Fr2US3 (space group C2/m) | r2SCAN+rVV10 | total magnetic moment per atom: 0.33 μB per atom
amorphous Al52Y48 oxide | r2SCAN with HSE06's shift (remark: a learned potential made the glass) | calculated band gap energy by the Tauc method: 5.682 eV | n at 633 nm: 1.837
Au3 Rb1 Te2 (space group P-3m1) | GGA-PBEsol | single-crystal elastic constant C13: 13.51 GPa | single-crystal elastic constant C33: 11.76 GPa | single-crystal elastic constant C44: 15.28 GPa | VRH Poisson's ratio: 0.294 | vL (polycrystal): 1.662 km/s | vt (polycrystal): 0.897 km/s
Fr1 Te2 V1 (space group C2/c) | r2SCAN+rVV10 | saturation magnetization: 0.14 T
SiB3 (space group Imma), (011) surface, ending in 2 B over SiB3 | r²SCAN | work function φ: 5.64 eV
Cd5 S5 Se1 Zn1 (space group Cm), neutral antisite selenium on the sulfur sublattice (site 4 of 5), cell size N_atoms = 36 | RS-DDH | calculated maximum bandgap in the neighbourhood of the Fermi energy: 2.374 eV | calculated HOMO-LUMO gap: 2.374 eV
arsenic(II) sulfide (space group P2₁2₁2₁) | r2SCAN+rVV10 | bulk modulus B0: 9 GPa; vs lab value: AsS (P21/c): bulk modulus 8.1 GPa (energy-dispersive X-ray diffraction)
Cd1 Cl6 Rb1 Ru1 (space group C2) | r2SCAN+rVV10 | ΔEf: -1.34 eV/atom
amorphous Si90Ge10 oxide | r2SCAN+rVV10 (remark: a learned potential made the glass; this method failed its lab check; its conductivities tend to be low) | Allen–Feldman thermal conductivity κAF at room temperature: 0.869 W/mK | thermal diffusivity at room temperature: 0.532 mm²/s
Be1 Ge1 O4 Sr1 (space group P6₃) | r²SCAN | total magnetic moment per atom: 0.00 μB per atom
R3m InSe(0001) on I41/amd TaBO4(110) | r2SCAN+rVV10 with HSE06 band edges | valence band step from TaBO₄ to InSe: 3.81 eV | conduction band step from TaBO₄ to InSe: -0.36 eV
C1 Co1 La2 Pt1 (space group P4/mmm) | r²SCAN | Pt 5d PDOS per atom integrated over occupied states: 9.0 | Pt 5d-band center vs. EF (occupied states): -3.07 eV | C 2p PDOS per atom integrated over occupied states: 3.3 | C 2p-band center vs. EF (occupied states): -3.04 eV
dicalcium stannide (space group Pnma), sodium atom occupying a calcium lattice site, 4c position, (x, y, z) = (0.16, 0.25, 0.57) | r2SCAN with HSE06 band edges | (0/1−) acceptor level above the valence band: 0.01 eV | (0/1−) acceptor level below the conduction band: 0.38 eV
In1 Pd1 (space group Pm-3m) | r²SCAN | 11 component of the elastic stiffness tensor in Voigt notation: 156 GPa | 12 component of the elastic stiffness tensor in Voigt notation: 123 GPa | 44 component of the elastic stiffness tensor in Voigt notation: 57.7 GPa
Cl5 Cs1 Cu1 Tl2 (space group I422) | r2SCAN+U+rVV10 | volume: 28.6 Å³/atom
tetragonal strontium titanium trioxide, interstitial hydrogen, growth conditions most conducive to defect formation | r2SCAN with HSE06 band edges (remark: By its imaginary polar vibration the perfect crystal would distort at 0 K, and these numbers are for the undistorted form) | defect formation energy ΔHD,q (q = +1, EF = EV): -1.23 eV | defect formation energy ΔHD,q (q = 0, EF = EV): 2.15 eV
Cr2 Ir1 Ru5 (space group Amm2) | r²SCAN | total magnetic moment per atom: 0.21 μB per atom
C₇H₄Ag₃O₅P (space group P2₁/c) | r2SCAN+rVV10 | volume: 10.9 Å³/atom
Al1 Cu4 Sc1 (space group F-43m) | r²SCAN | volume: 13.6 Å³/atom
Ca2 Mn1 O7 P1 (space group Cm) | r2SCAN+U | mh* (5° from a): 28 m₀ | mh* along b: 29 m₀ | hole effective mass at 5° from the normal to the ab plane: 48 m₀
As2 K1 Pd2 Rb3 (space group Pm) | r2SCAN+rVV10 | electronic DOS at the Fermi energy: 0.31 per eV per atom
interface of Ca₀.₅Pb₀.₅Hf₀.₂₅Sn₀.₇₅O₃ with K₀.₅Na₀.₅NbO₃ grown on NdScO₃(001) | a dielectric-dependent hybrid with spin–orbit coupling | valence band step from K₀.₅Na₀.₅NbO₃ to Ca₀.₅Pb₀.₅Hf₀.₂₅Sn₀.₇₅O₃: 0.614 eV | calculated band gap of Ca₀.₅Pb₀.₅Hf₀.₂₅Sn₀.₇₅O₃: 4.164 eV | calculated band gap of K₀.₅Na₀.₅NbO₃: 2.911 eV
Ir1 Pd1 Pt2 Si4 (space group Pm) | r²SCAN (remark: doubtful: it includes the strain energy of another functional's geometry) | ΔEf: -0.69 eV/atom
Cu1 Gd3 O6 (space group Cmc2₁) | r2SCAN+U | ΔEf: -2.96 eV/atom